First-principles data

At the r2SCAN+rVV10 level, melt-quenched amorphous Al-Ti-Ta-O (cation ratio Al:Ti:Ta = 52:35:13) (remark: a learned potential made the glass) shows a phonon entropy at 300 K of 1.85 k_B per atom and a zero-point energy (ZPE) of 82.6 meV/atom.
At the PBEsol+DMFT at 600 K, paramagnetic level, RuO2 (P42/mnm) (double counting: following, bands: pbesol, kelvin: 600) shows a DMFT gap in the paramagnetic phase of 0.0 eV, a DMFT mass enhancement of 1.70, a Sommerfeld constant per formula unit calculated within DMFT of 14.7 mJ/(mol K²), a largest long-lived local moment of the paramagnet along a single axis from dynamical mean-field theory of 0.70 μB and a largest DMFT instantaneous local moment m_inst along the spin quantisation axis of 1.68 μB. Experimentally, RuO2 (P42/mnm) has a Sommerfeld coefficient of 5.13 mJ/(mol K²) (from 1.1 to 10 K, from the heat capacity, on a single crystal). Experimentally, RuO2 (rutile, P42/mnm) has a band gap of 0 eV (metallic, no gap).
According to r2SCAN, tetragonal Sc3Si2 (P4/mbm) has a formation energy relative to the convex hull of 54 meV/atom, a cohesive energy of 5.05 eV atom⁻¹, a DOS at EF of 0.75 per eV per atom, an unrenormalized Sommerfeld coefficient γ0 of 8.85 mJ/(mol K²) and a density of 3.27 g cm⁻³.
At the PBEsol+DMFT level, orthorhombic TiTa3Si2 (Fmm2) (+1.5% biaxial strain in the (001) plane) shows an electronic specific-heat coefficient γ of 9.570 mJ/(mol K²).
At the r2SCAN+rVV10 level, triclinic CuSb6O8(SO4)2 (P-1) shows a vibrational entropy at 50 K of 68 J/(mol K), a vibrational entropy at 100 K of 188 J/(mol K), a vibrational entropy at 200 K of 395 J/(mol K), a vibrational entropy at 298 K of 560 J/(mol K), a vibrational entropy at 600 K of 922 J/(mol K) and a vibrational entropy at 1000 K of 1220 J/(mol K).
At the r2SCAN+rVV10 level, MgBr2 (P-3m1) shows an isochoric heat capacity CV at T = 50 K of 27.3 J/(mol K), an isochoric heat capacity CV at T = 100 K of 51.3 J/(mol K), an isochoric heat capacity CV at T = 200 K of 66.9 J/(mol K), an isochoric heat capacity CV at T = 298 K of 71.1 J/(mol K), an isochoric heat capacity CV at T = 600 K of 73.8 J/(mol K) and an isochoric heat capacity CV at T = 1000 K of 74.4 J/(mol K). Experimentally, it has a heat capacity of 17.52 cal/(mol K).
At the r2SCAN level, monoclinic Y2Fe2Si2C (C2/m) shows a vibrational entropy at 50 K of 7.7 J/(mol K), a vibrational entropy at 100 K of 39.2 J/(mol K), a vibrational entropy at 200 K of 109.2 J/(mol K), a vibrational entropy at 298 K of 163.8 J/(mol K), a vibrational entropy at 600 K of 275.1 J/(mol K) and a vibrational entropy at 1000 K of 361.2 J/(mol K).
At the PBEsol+DMFT level, the (101) surface of VMo4Si3 (I4/mcm) (4.3 Å film) shows an electronic specific-heat coefficient γ of 14.064 mJ/(mol K²).